According to HSE06, with r²SCAN's spin-orbit correction, orthorhombic lanthanum gallate (No. 62) has a calculated band-gap energy (E_g) in the PV cell of 5.42 eV. In experiments on it, the band gap is 4.4 eV.
According to HSE06, with r²SCAN's spin-orbit correction, SbS2 (No. 4) has a calculated band-gap energy (E_g) in the PV cell of 1.67 eV.
According to HSE06, without spin-orbit coupling, HoGaO3 (No. 62) (remark: 4f levels left out) has a calculated band-gap energy (E_g) in the PV cell of 5.81 eV.
At the HSE06, with r²SCAN's spin-orbit correction level, ordered Mg0.5Zn0.5Te (No. 31) shows a calculated band-gap energy (E_g) in the PV cell of 2.45 eV.